According to GGA-PBEsol, NaSnN [P63mc] has a formation energy per atom of -0.18 eV per atom.

At the r²SCAN level, Li3Mg4Ge4 [P-43m] shows a formation energy per atom of -0.06 eV per atom.

According to r²SCAN, Ga3Er5 [P63/mcm, No. 193] has a formation energy per atom of -0.58 eV per atom.

At the r²SCAN+rVV10 level, SrB2C2 [P4/mbm, No. 127] shows a formation energy per atom of -0.38 eV per atom.

At the r²SCAN+U level, Co2Li3O6 [Fdd2, No. 43] shows a formation energy per atom of -1.40 eV per atom.

Experiment gives MoO2F2 (phase not stated) a formation enthalpy of -1200 kJ/mol (298 K). At the r²SCAN level, MoO2F2 (molybdenum difluoride dioxide) [Cc, No. 9] shows a formation energy per atom of -2.40 eV per atom.

According to r²SCAN, MgIn(CN2)N [R3m] has a formation energy per atom of -0.40 eV per atom.

According to r²SCAN, LiSnP [P4/nmm] has a formation energy per atom of -0.28 eV per atom.

According to HSE06, BaIBr (barium bromoiodide) [Pnma, No. 62] has a formation energy per atom of -2.27 eV per atom.

According to r²SCAN, IrTe [R-3m, No. 166] has a formation energy per atom of 0.08 eV per atom.

According to r²SCAN+U+rVV10, CsNiCl3 (cesium nickel trichloride) [Pm-3m, No. 221] has a formation energy per atom of -1.54 eV per atom.

When Hf5Ga3 (P63/mcm) is measured, the formation enthalpy is -363.2 kJ/mol (298 K, direct synthesis calorimetry). According to r²SCAN, Hf5Ga3 [P63/mcm] has a formation energy per atom of -0.51 eV per atom.

According to r²SCAN+rVV10, Al2ZnSiP4 [P-42m, No. 111] has a formation energy per atom of -0.53 eV per atom.

According to GGA-PBE, PtCuAl2 [P4/mmm] has a formation energy per atom of -0.60 eV per atom.

At the r²SCAN level, OsW3 [Pm-3n, No. 223] shows a formation energy per atom of 0.06 eV per atom.

In experiments on LaSe (Fm-3m), the formation enthalpy is -405 kJ/mol (cubic, 298 K). According to r²SCAN, rock-salt LaSe [Fm-3m] has a formation energy per atom of -2.26 eV per atom.

According to GGA-PBE, Zr9Co2As4 [P4/mbm] has a formation energy per atom of -0.82 eV per atom.

Measurements on CsI (Pm-3m) find a formation enthalpy of -337 kJ/mol (298 K). At the HSE06 level, CsI (cesium iodide) [Cmcm, No. 63] shows a formation energy per atom of -1.67 eV per atom.

At the r²SCAN level, AuPtCa2 [Fm-3m, No. 225] shows a formation energy per atom of -0.89 eV per atom.

At the r²SCAN level, LaSbS3 [Pna21, No. 33] shows a formation energy per atom of -1.39 eV per atom.

At the r²SCAN level, TiTa2ZrSi4 [Pmm2, No. 25] (remark: doubtful: it includes the strain energy of another functional's geometry) shows a formation energy per atom of -0.36 eV per atom.

Experiment gives HfSiO4 (I41/amd) a formation enthalpy of -2050 kJ/mol (powder, 298 K, drop solution calorimetry). At the SevenNet-0 (machine-learned potential) level, HfSiO4 (hafnium orthosilicate) [Cmmm, No. 65] shows a formation energy per atom of -2.96 eV per atom.

At the rev-vdW-DF2 level, GeSb2Se4 [R3m, No. 160] shows a formation energy per atom of -0.24 eV per atom.

At the GGA-PBE level, ScAlN2 [P3m1] shows a formation energy per atom of -1.41 eV per atom.

At the r²SCAN level, TiHf2N [Amm2, No. 38] shows a formation energy per atom of -1.06 eV per atom.

At the r²SCAN+rVV10 level, Cu3Li2KAs2 [R-3m, No. 166] shows a formation energy per atom of -0.28 eV per atom.

At the r²SCAN level, Mg5BeP4 [P-3m1] shows a formation energy per atom of -0.68 eV per atom.

According to r²SCAN+rVV10, K2(HTeO3)2·H2O [P21, No. 4] has a formation energy per atom of -1.30 eV per atom.

At the r²SCAN level, NbCuK2S4 [C2, No. 5] shows a formation energy per atom of -1.24 eV per atom.

At the r²SCAN level, NiRb2P2 [I4/mmm, No. 139] shows a formation energy per atom of -0.39 eV per atom.

At the r²SCAN+rVV10 level, TaIn2BrF6 [P-3, No. 147] shows a formation energy per atom of -2.62 eV per atom.

Experiment gives MnSeO3 (amorphous) a formation enthalpy of -165.9 kcal/mol, or -1.439 eV/atom (298 K, solution calorimetry). According to r²SCAN+U, MnSeO3 [Ima2] has a formation energy per atom of -1.39 eV per atom.